DFT results

B1 lead(II) selenide, under biaxial strain of -1% in the (111) plane by PET-MAD-S 1.6 (machine-learned potential) → volume 29.4 Å³/atom [experiment: unstrained PbSe (Fm-3m): volume 28.67 Å³/atom (298 K, diffraction)]
tetragonal iron(II) chromite by DFT-r2SCAN → formation energy from the elements -2.14 eV/atom [experiment: FeCr2O4 (Fd-3m): formation enthalpy -1461.5 kJ/mol (298 K)]